BaCuNaO₃ [#10] by an independent-particle absorption spectrum (r²SCAN+rVV10, shifted to HSE06's gap) => birefringence at a wavelength of 589 nm 0.706, real refractive index (589 nm) 2.23, calculated absorption onset relative to the band gap 0.07 eV
BiBr₂Sn [#11] by r²SCAN+rVV10 => calculated bandgap 0.48 eV
Al₂Ca₃O₁₂Si₃ garnet by DD-r²SCANH => calculated bandgap 8.98 eV
O₄RuW(0 0 1) slab [#113], 5.7 Å thick film by DFT-PBE => surface EA 4.73 eV
CaCdSn [#189], compare: structure by LDA against the same structure => LDA energy relative to the lower-energy structure reported for its trial 25 meV per atom
ZnFe2TcO6 [R-3] by DFT-r2SCAN => calculated density 5.89 g/cm3, formation energy ΔEcp relative to the most competing phases 52 meV per atom, atomisation energy per atom 5.03 eV per atom
Lu2Ir3Ge [P63/mmc] by DFT-r2SCAN => calculated density 16.10 g/cm3, atomisation energy per atom 6.58 eV per atom, density of states at the Fermi level 0.492 per eV per atom
CsHgS [#139] by DFT-r2SCAN => calculated Eg (direct) 2.54 eV
Li₈Ni₁₉O₂₇ [#160] by r²SCAN+U => calculated density 5.63 g/cm3, formation energy ΔEcp relative to the most competing phases 72 meV per atom, density of states at the Fermi level 0.32 per eV per atom
fluorite CaF₂ by PET-OMAD-S (machine-learned potential) (remark: without LO-TO splitting) => highest-frequency Γ mode without LO–TO splitting 317 cm⁻¹ [lab value: highest zone-centre phonon 320 cm⁻¹ (fluorite, Raman spectroscopy)]
SrTiO3 [P4mm] by GW (G0W0@LDA) => calculated bandgap 3.44 eV [lab value: SrTiO3 (perovskite): band gap 3.2 eV (n-type anode, band-gap light photon energy)]
LiBO2 [Pna21] by DFT-PBE => calculated density 2.80 g/cm3, formation energy ΔEcp relative to the most competing phases 7 meV per atom, atomisation energy per atom 5.90 eV per atom [lab value: LiBO2 (phase not stated): density 2.18 g/cm³ (298 K, monoclinic)]
LaO₆TaTh [#150] by DFT-r2SCAN => volume 14.8 Å^3/atom
Ba₂N [#166] by DFT-r2SCAN => N(E) within ~0.2 eV of EF 0.515 states/eV per atom, average vF 3.151 10⁵ m/s, Drude plasma energy ħω_p averaged over directions 2.128 eV, in-plane Drude plasma frequency 2.576 eV, intraband plasma energy for polarisation parallel to the c axis 0.561 eV, ρ0λ averaged over transport directions 37.56 10⁻¹⁶ Ω m²
AuC₁₄K₃ [#3], wavelength: 633, thickness: 10 by PBEsol, from the optical spectrum => Drude plasma energy ħω_p 2.70 eV
Ca₂IN [#166] by r²SCAN+rVV10 => volume 22.4 Å^3/atom